Computed values

trigonal CaAs₂O₆ (P-31m, trigonal) by HSE06 => calculated band-gap energy 5.8 eV
monoclinic CaV₂O₆ (C2/m, monoclinic), conduction-band electrons by r2SCAN + spin-orbit coupling (remark: The electrons are so heavy that they may hop rather than move in bands, which the calculation assumes) => thermopower at 300 K for a doping level of 1e+18 cm⁻³ -830 uV/K, thermopower at 300 K for a doping level of 1e+19 cm⁻³ -632 uV/K, thermopower at 300 K for a doping level of 1e+20 cm⁻³ -434 uV/K, thermopower at 300 K for a doping level of 1e+21 cm⁻³ -240 uV/K
monoclinic Ag₂ZnF₆ (P2₁/c, monoclinic) by r2SCAN shifted to the HSE06 gap => long-wavelength index of refraction 1.83, electronic part of the relative permittivity (εel) 3.34, refractive index n (λ = 589 nm) 2.01, optical anisotropy Δn in the long-wavelength limit 0.439, Δn at 589 nm 0.640, Abbe number Vd 3.8
orthorhombic Ba₂InAsSe₅ (Cmc2₁, orthorhombic) by r2SCAN+rVV10 => average Bader charge of Ba 1.45 e, average Bader charge of In 1.11 e, average Bader charge of As 0.65 e, average Bader charge of Se -0.93 e
SrIrCu2 (R-3m) by r²SCAN => modulus of rigidity 31.4 GPa, Young modulus 83.6 GPa, Poisson's ratio (μ) 0.33, crystal density 8.46 g/cc, bulk modulus B 76.0 GPa, universal anisotropy 5.6
Pt2AuZn4 (Cmmm) by r²SCAN => modulus of rigidity 41.5 GPa, Young modulus 114 GPa, Poisson's ratio (μ) 0.37, crystal density 12.7 g/cc, bulk modulus B 144 GPa, universal anisotropy 2.9
Ca4NiSn8 (Pmm2) by r²SCAN => ħω_p (intraband, unscreened) 4.20 eV, unscreened plasma energy (minimum over polarisation directions) 2.69 eV, lowest plasmon frequency 12.99 eV, −ε′/ε″ (633 nm) 0.96, percentage of solar radiation absorbed by an opaque slab 30 %, VLT (10 nm film) 33 %
orthorhombic La₃RuC₃ (Cmcm, orthorhombic) by r²SCAN => imaginary part of the interband dielectric function at 0.5 eV 41, imaginary part of the interband dielectric function at 0.75 eV 22, imaginary part of the interband dielectric function at 1 eV 19, imaginary part of the interband dielectric function at 1.25 eV 14, imaginary part of the interband dielectric function at 1.5 eV 14, imaginary part of the interband dielectric function at 2 eV 11
monoclinic Sr₄Ti₃MoO₁₂ (C2/m, monoclinic) by r2SCAN+U => volume per atom 12 Å³/atom
monoclinic KMnH₂BP₂O₉ (P2₁/c, monoclinic) by r2SCAN+U => ΔE_hull 0.0 meV/atom, crystal density 2.79 g/cc
monoclinic ordered LaP₀.₈Sb₀.₂ (100) (C2/m, monoclinic), 12.4 Å film by r2SCAN+SOC (remark: doubtful: so small a gap may close between the k-points) => calculated band-gap energy 0.0 eV
monoclinic Co₂Sn₃ (C2/c, monoclinic) by r²SCAN => Co 3d projected DOS at the Fermi level (states/eV per Co atom) 0.48, Sn 5s projected DOS at the Fermi level (states/eV per Sn atom) 0.024, Sn 5p projected DOS at the Fermi level (states/eV per Sn atom) 0.18
triclinic AuTiF₆ (P-1, triclinic) by r2SCAN+U+rVV10 => average on-site IFC (Au) 228 N/m, average on-site IFC (Ti) 456 N/m, average on-site IFC (F) 129 N/m
orthorhombic ordered Ga₀.₂₅Al₀.₇₅N (Pmn2₁, orthorhombic), substitutional magnesium on the gallium site by r2SCAN with HSE06 band edges (remark: further charges may be stable) => emission FWHM at 300 K for electron capture in charge state 0 0.53 eV
MoCoNi2 (I-4m2) by r²SCAN => Vzz at the Mo nucleus 2.90 ×10²¹ V/m², EFG asymmetry parameter η at the Mo site 0.00, Mo quadrupolar coupling magnitude 1.54 MHz, frequency of the uppermost Mo NQR line 0.463 MHz, Vzz at the Co nucleus -0.49 ×10²¹ V/m², EFG asymmetry parameter η at the Co site 0.00
cubic BN (F-43m, cubic), substitutional magnesium on the boron site next to a hydrogen interstitial by r²SCAN => metastable charge-state transition level (0/−1) referenced to the VBM 4.78 eV, metastable charge-state transition level (−1/−2) referenced to the VBM 3.41 eV
CuAlCl4 (P-42c) by r2SCAN+rVV10 => largest longitudinal-mode acousto-optic figure of merit 25.40 10⁻¹⁵ s³/kg, largest Brillouin scattering figure of merit n⁷p²/ρv 416 10⁻⁹ m² s/kg, dn_avg/dP 35.61 10⁻³ per GPa, maximum stress-optic coefficient 23.87 per TPa
monoclinic Hf₄PS₅ (C2/m, monoclinic) by r²SCAN => spectral reflectance R(λ) at 450 nm 32 %, spectral reflectance R(λ) at 550 nm 35 %, spectral reflectance R(λ) at 633 nm 39 %, spectral reflectance R(λ) at 650 nm 39 %
triclinic La₄Zr₃O₁₂ (P-1, triclinic) by r²SCAN => average vibrational frequency of the lanthanum atoms 144 cm-1, average vibrational frequency of the zirconium atoms 220 cm-1, average vibrational frequency of the oxygen atoms 385 cm-1
monoclinic Ni₂VS₃ (P2₁/m, monoclinic) by r2SCAN+rVV10 => B0 44 GPa
monoclinic Sc₆SbAs₂P₃ (C2/m, monoclinic) by r²SCAN => B0 92 GPa
orthorhombic AgTaS₃ (Cmcm, orthorhombic) by HSE06 + spin-orbit coupling => Seebeck coefficient α at 300 K without doping 64 uV/K, Seebeck coefficient α at 600 K without doping 53 uV/K, Seebeck coefficient α at 900 K without doping 48 uV/K
tetragonal Na₄UMo₄O₁₆ (I4₁/a, tetragonal) by r2SCAN+U => average on-site IFC (Na) 47 N/m, average on-site IFC (U) 267 N/m, average on-site IFC (Mo) 940 N/m, average on-site IFC (O) 250 N/m
rhombohedral BaTiO₃, substitutional copper on the titanium site by r2SCAN with HSE06 band edges (remark: further charges may be stable) => emission FWHM at 300 K for electron capture in charge state -1 0.58 eV
Pa2NpO6 (P-3m1) by r2SCAN+U => spectral reflectance R(λ) at 450 nm 13 %, spectral reflectance R(λ) at 550 nm 11 %, spectral reflectance R(λ) at 633 nm 13 %, spectral reflectance R(λ) at 650 nm 13 %
orthorhombic PbCrO₄ by r²SCAN (remark: has imaginary modes; without LO-TO splitting) => highest phonon wavenumber at q = 0 (without LO–TO splitting) 980 cm-1 [experiment: PbCrO4 (P21/c): highest zone-centre phonon 879 cm⁻¹ (295 K, Raman scattering)]
rhombohedral EuTi(BO₃)₂ (R-3, rhombohedral) by r²SCAN => NV (300 K) 2.6e+21 per cm³, splitting between the top valence band and the next same-spin band 0.00 eV
tetragonal Ru₂InSi (P4/mmm, tetragonal) by r²SCAN => reflection dip wavelength λ_dip 720 nm, R_min at the reflectivity dip 38 %
TiO2 (I41/amd), C migration by the interstitial mechanism, anatase, charge +4 by HSE06 => migration barrier for 3D diffusion 1.27 eV
LaCuN3 (R-3m), on the lattice of LaCuO3 by r²SCAN => average nearest-neighbor distance ⟨dNN⟩ 2.085 Å, mean distance between the nitrogen site and the 2 closest atoms 1.929 Å
trigonal AgNbMoO₆ (P-31c, trigonal) by r²SCAN => hole effective mass mh* in the (001) plane 1.4 m0, mh* along c 0.74 m0
rhombohedral LiYOSe (R3m, rhombohedral) by LDA => volume per atom 16 Å³/atom